Calculated properties

When thortveitite-type Mn<sub>2</sub>P<sub>2</sub>O<sub>7</sub> (No. 12) is calculated with hybrid DFT (HSE06), the optical dielectric constant is 2.90, the refractive index is 1.70, the optical anisotropy Δn is 0.026, the reflectance in the transparent region below the gap is 0.068 and the electronic polarisability is 11.7 Å³ per formula unit. Experiment gives it a refractive index of 1.695 (at 589 nm).
We ran hybrid DFT (HSE06) on CaAg<sub>2</sub>GeS<sub>4</sub> (No. 23) (uniaxial [100] strain of +0.75%) and found that its calculated bandgap energy is 1.3 eV.
When ScRuGa (No. 189) is calculated with hybrid DFT (HSE06), the E<sub>form</sub> is -0.8 eV/atom.
We ran DFT (r2SCAN) on La<sub>6</sub>PtGa<sub>2</sub> (No. 189) and found that its Im ε<sub>inter</sub> at ħω = 0.5 eV is 108, its Im ε<sub>inter</sub> at ħω = 0.75 eV is 68, its Im ε<sub>inter</sub> at ħω = 1 eV is 49, its Im ε<sub>inter</sub> at ħω = 1.25 eV is 38, its Im ε<sub>inter</sub> at ħω = 1.5 eV is 31 and its Im ε<sub>inter</sub> at ħω = 2 eV is 19.
When SrPu<sub>2</sub>O<sub>8</sub> (No. 12) is calculated with DFT (r2SCAN), the electron m* (∥ b) is 1.4 m_0.
When AuAs<sub>2</sub>OF<sub>11</sub> (No. 1) (close dopant pair) is calculated with HSE06+D3(BJ), the electronic density of states near the Fermi level (within about 0.4 eV) is 0.000 states/eV per atom.
When AgC<sub>2</sub>N<sub>3</sub> (No. 63) is calculated with DFT (LDA) (remark: doubtful), the directionally averaged hole effective mass (harmonic mean) is 1.035 m_0.
We ran N12 on ordered Cd<sub>0.6</sub>Hg<sub>0.4</sub>Te (No. 160) and found that its V/N is 35 Å^3/atom.
When Sr<sub>2</sub>CuO<sub>3</sub> (No. 71) (+1% biaxial strain parallel to (010)) is calculated with hybrid DFT (HSE06), the lowest ω<sub>opt</sub>(Γ) (< 0 if imaginary) is 114.2 1/cm.
We ran DFT (r2SCAN) on Ti<sub>2</sub>WAl (No. 123) and found that its unscreened Drude plasma frequency ħω_p is 4.12 eV, its unscreened plasma energy (minimum over polarisation directions) is 3.41 eV, its energy of the lowest-lying plasmon is 19.28 eV, its solar absorptivity of the opaque material is 45 %, its visible light transmittance of a 10 nm film is 16 % and its hyperbolic spectral bandwidth Δ(ħω) is 0.00 eV.
When ZnPb<sub>3</sub>O<sub>4</sub> (No. 25) is calculated with r2SCAN+rVV10 (remark: doubtful: two programs disagree under rVV10), the c lattice constant is 4.745 Å.
When Ca<sub>2</sub>NiNbO<sub>6</sub> (No. 11) is calculated with r2SCAN+U, the relative change in magnetic moment per unit volumetric strain, (dM/M)/(dV/V) is 1.72 and the modulus of hydrostatic compression is 157 GPa.
When Ag<sub>5</sub>Au<sub>4</sub>Zn<sub>4</sub> (No. 87) is calculated with DFT (r2SCAN), the E<sub>form</sub> is -0.1 eV/atom.
When NbIr (P4/mmm) is calculated with DFT (r2SCAN), the lowest ω<sub>opt</sub>(Γ) (< 0 if imaginary) is 146.4 1/cm.
We ran HSE06+D3 on ordered GaI<sub>0.5</sub>Br<sub>0.5</sub> (No. 12) (-1.6% biaxial strain parallel to (001)) and found that its V/N is 35 Å^3/atom.
When orthorhombic Ba<sub>2</sub>SiO<sub>4</sub> (No. 62) is calculated with DFT (r2SCAN), the average linear thermal expansivity at T = 300 K is 15.1 ppm/°C, the average Gruneisen parameter at 300 K is 1.76, the thermal pressure coefficient γ<sub>V</sub> at 300 K is 3.5 MPa/K, the ZPE-induced relative change in equilibrium volume is 0.66 % of volume, the V(300 K) is 16.26 Å^3/atom and the crystal density (300 K) is 5.35 g/cm³. Experimentally, Ba2SiO4 (Pnma) has a volume of 15.84 Å³/atom (diffraction) and a density of 5.48 g/cm³ (Eu2+-activated phosphor).